Within r²SCAN, LaRu$_3$Si$_2$ (space group #191) is found to have an interband ε2 (3 eV) of 15 and an interband ε2 (5 eV) of 7.9.

RbAgBr6 (space group P-1) was studied in r2SCAN+rVV10, where its energy above hull equals 91 meV/atom, its cohesive energy equals 2.17 eV/atom and its density equals 4.01 g/cm³.

Within r²SCAN, Yb2OS2 (space group P21/c) is found to have a states at the Fermi level of 0.37 per eV per atom.

K$_2$Ca$_2$BiAs (space group #99) was studied in r²SCAN (remark: doubtful), where its hole mass (harmonic mean over directions) equals 1.864 m_e.

Within r2SCAN+rVV10 with HSE06 band edges, V$_\text{S}$ in CsSmSiS$_4$ (space group #19) (on the 4a site, fractional coordinates 0.11, 0.25, 0.85) is found to have a zero phonon line (electron capture at charge +1) of 2.31 eV, a relaxation energy (electron capture at charge +1) of 1.00 eV, a mean phonon energy (electron capture at charge +1) of 34 meV, a lower bound on the Huang Rhys factor (electron capture at charge +1) of 29.6, a classical barrier to nonradiative capture (electron capture at charge +1) of 0.43 eV and an emission peak if radiative (electron capture at charge +1) of 1.31 eV.

Ba$_2$N (dibarium nitride) (space group #166) was studied in r2SCAN+rVV10, where its elastic constant (C11) equals 47.7 GPa, its elastic constant (C12) equals 19.0 GPa, its elastic constant (C13) equals 5.3 GPa, its elastic constant (C33) equals 38.9 GPa, its elastic constant (C44) equals 0.1 GPa and its elastic constant (C14) equals -0.6 GPa.

Sb$_2$Se$_3$ (antimony selenide) (space group #164) was studied in r2SCAN+rVV10, where its volume equals 28 Å³ per atom. Experiment gives Sb2Se3 (Pnma) a volume of 26.92 Å³/atom (diffraction).

Within r²SCAN, Be$_2$Si$_2$AsP$_3$ (space group #5) is found to have a net magnetic moment of 0.0 μB per atom.